Measured properties

Task: give the experimental result for RbScO2 (R-3m, hexagonal axes, 12 atoms per cell, powder, X-ray diffraction).
Answer: cell volume 175.6 Å³, or 14.64 Å³ per atom